Formula, Space group, System, Functional, Remark, Result, experiment
BaSrGa4O8, Imm2, electron carriers, HSE06+SOC, -, highest power factor over relaxation time (300 K) 2.5 ×10¹⁰ W/(m K² s); highest power factor over relaxation time (600 K) 7.0 ×10¹⁰ W/(m K² s); highest power factor over relaxation time (900 K) 13 ×10¹⁰ W/(m K² s), -
YbReN3, C2/c, -, r2SCAN shifted to the HSE06 gap, -, refractive index at 589 nm (perpendicular to the bc plane) 2.14; refractive index at 589 nm (along b) 2.05; refractive index at 589 nm (along c) 2.72, -
MnFe3Al2, Cmmm, "(110) surface, ending in half a plane of Fe over Al, Fe and Mn", r2SCAN meta-GGA, -, tensile surface stress averaged over directions 2.0 N/m, -
TiO2, Ama2, using the GeO2 cell parameters, DFT (PBEsol), -, hole mass (harmonic mean over directions) 2.445 m_e; median energy of the optical transitions 6.710 eV, "unstrained TiO2 (anatase, I41/amd): hole mass 0.8 m_e"
Fe3OF5, C2/m, -, r2SCAN+U, -, magnetisation 0.11 T, -
Na2Ge2S5, Cmcm, -, HSE06 hybrid DFT, -, electronic permittivity 3.98; refractive index 1.99; birefringence 0.022; reflectance below the gap 0.110; electronic polarisability 26.2 Å³ per formula unit, -
Ba5Pt2O9, P321, "carbon replacing oxygen, Wyck. 3f, x/a = 0.15, y/b = 0, z/c = 0.5", HSE06 hybrid DFT, -, transition level above valence band (+1/0) 0.69 eV; transition level below conduction band (+1/0) 2.98 eV; transition level above valence band (0/-1) 1.56 eV; transition level below conduction band (0/-1) 2.11 eV; transition level above valence band (-1/-2) 3.38 eV; transition level below conduction band (-1/-2) 0.30 eV, -
SrSc2S4, Pnma, native scandium interstitial, r2SCAN with HSE06 band edges, further charges may be stable, zero phonon line (hole capture at charge +2) 1.45 eV; relaxation energy (hole capture at charge +2) 0.49 eV; mean phonon energy (hole capture at charge +2) 41 meV; lower bound on the Huang Rhys factor (hole capture at charge +2) 11.7; classical barrier to nonradiative capture (hole capture at charge +2) 0.47 eV; emission peak if radiative (hole capture at charge +2) 0.96 eV, -
La2TiS5, Pnma, -, r2SCAN meta-GGA, -, energy above hull 17 meV/atom; cohesive energy 5.53 eV/atom; density 4.77 g/cm³, -
TaPd12Ga3, P4/mmm, -, r2SCAN meta-GGA, -, computed band gap 0.0 eV, -
Y6PdSe3S2, C2/m, -, r2SCAN meta-GGA, -, computed band gap 0.0 eV, -
LaAuSi2, Cmcm, -, r2SCAN meta-GGA, -, mean Bader charge (La) 1.50 e; mean Bader charge (Au) -0.85 e; mean Bader charge (Si) -0.33 e, -
MgAl2S4, R-3m, -, "a hybrid's calculation of manganese's light (HSE06 ΔSCF on r2SCAN+U's structure, scaled to measurement)", -, energy of Mn²⁺'s emission 1.526 eV, -
Hg4TeS3, Pmn21, free holes, r2SCAN+SOC, "The undoped crystal's own electrons and holes change the coefficient by 10 μV/K or more up to 10¹⁹ per cm³ at 300 K, up to 10²⁰ at 600 K and up to 10²⁰ at 900 K, and the second set's often at heavier doping and lower temperature too. Those values, of which some even have their sign reversed, hang on the gap, and on giving electrons and holes the same relaxation time. r2SCAN usually makes a gap too narrow", "highest power factor over relaxation time (with a coefficient of at least 100 microvolt per K, 300 K) 5.7 ×10¹⁰ W/(m K² s)", -
ZrTi2Sb(101) slab, P42/mmc, -, r2SCAN meta-GGA, -, surface energy 1.4 J/m², -
Mg2Ir, I4/mmm, -, r2SCAN meta-GGA, -, width of hyperbolic range 0.00 eV; mean interband ε2 from 800 to 2500 nm 14, -
BaPd5Au7, Imm2, -, r2SCAN meta-GGA, -, permittivity at 633 nm (ε1) -4.4; permittivity at 633 nm (ε2) 14, -
Ca2MgMn2O8·2H2O, P-1, -, r2SCAN+U shifted to the HSE06 gap, -, refractive index at long wavelengths 1.93; electronic permittivity 3.71; refractive index at 589 nm 1.98; birefringence at long wavelengths 0.122; birefringence at 589 nm 0.140; Abbe number 21, -
ErMoO4F, P21/c, "missing fluorine atom, Δμ at the growth limit of lowest defect ΔHf", r2SCAN with HSE06 band edges, further charges may be stable, formation energy with Fermi level at valence band top (charge +1) -3.20 eV; formation energy with Fermi level at valence band top (charge 0) 0.85 eV, -
BiGaS3, P21/m, -, DFT (PBEsol), -, mean electron effective mass 0.37 electron masses, -
monoclinic Cu2GeS3, -, -, HSE06+SOC, -, undoped Seebeck coefficient (600 K) -443 μV/K; undoped Seebeck coefficient (900 K) -220 μV/K, -
stillwellite-type SrBPO5, -, free holes, HSE06+SOC, -, Seebeck coefficient at 900 K (doping 1e+18 per cm³) 737 μV/K; Seebeck coefficient at 900 K (doping 1e+19 per cm³) 538 μV/K; Seebeck coefficient at 900 K (doping 1e+20 per cm³) 339 μV/K; Seebeck coefficient at 900 K (doping 1e+21 per cm³) 134 μV/K, -
MgZnSSe, R3m, -1.5% biaxial strain in the (10-10) plane, DFT (PBEsol), -, static dielectric constant 8, -
Na3HCl2, P-3m1, -, HSE06 hybrid DFT, -, lattice constant a 3.845 Å; lattice constant c 9.410 Å; density 1.942 g/cm³; mean distance to the nearest neighbour 2.690 Å; mean distance from Cl to its 6 nearest neighbours 2.781 Å, -